Computed values

Formula & Space group & System & Functional & Remark & Result & measured \\
\hline
Y$_2$HfZrSb$_2$ & No. 115 & - & r2SCAN & - & ΔE$_f$ -0.90 eV per atom & - \\
Li$_2$Cr$_3$Ni$_9$P$_7$ & No. 174 & - & PBEsol & - & ΔE$_f$ -0.69 eV per atom & - \\
3C-gallium monophosphide & - & - & PBEsol & - & V/N 20.1 A^3/atom & volume 20.24 Å³/atom (diffraction) \\
Cu3Au-type Pt$_3$In & - & - & r2SCAN & - & ρ$_{calc}$ 17.97 g/cc; formation energy with respect to competing phases -38 meV atom⁻¹; E$_{coh}$ 5.29 eV per atom; electronic density of states at the Fermi level N(E$_F$) 0.78 per eV per atom & density 18.33 g/cm³ (yixunite, given as specific gravity) \\
P-Ti$_3$AlC & - & - & PBEsol & - & polycrystalline Poisson's ratio ν (Hill average) 0.227; longitudinal wave velocity of the polycrystalline aggregate 8.501 km s⁻¹; transverse acoustic velocity v$_T$ in polycrystalline form 5.050 km s⁻¹; Θ$_D$ (elastic) 687.7 K & Poisson's ratio 0.25 (powder) \\
BiInSe3 & P21/m & - & HSE06+D3 & - & ΔE$_f$ -0.52 eV per atom & - \\
Cs$_2$Al$_2$O(PO$_4$)$_2$ & No. 2 & - & r2SCAN & - & magnetization M 0.00 μB per atom & - \\
Ba3SrNb2O9 & P63/m & gap: G0W0 & the Bethe-Salpeter equation (on r²SCAN's bands) & - & lowest singlet exciton binding energy from the Bethe–Salpeter equation 1.357 eV; first bright exciton energy above S$_1$ 531 meV; offset above S$_1$ of the lowest singlet exciton that is not optically dark 251 meV; total oscillator strength per unit volume of the lowest-energy bright exciton 0.30 per nm³; first bright exciton's oscillator strength in its most strongly absorbed polarisation 0.9 per nm³; E(S$_1$) − E(T$_1$) 113.6 meV & - \\
TiCoAg$_2$ & No. 99 & - & PBE & doubtful: it includes the strain energy of another functional's geometry & ΔE$_f$ -0.01 eV per atom & - \\
Tl2MgZrS4 & C2/c & - & r2SCAN & - & effective mass of electrons 0.91 m_e & - \\
NiRuAs & P4/nmm & - & r2SCAN & - & ΔE$_f$ -0.14 eV per atom & - \\
Tl$_6$Si$_2$O$_7$ & No. 148 & - & LDA & - & calculated direct band gap 2.00 eV & - \\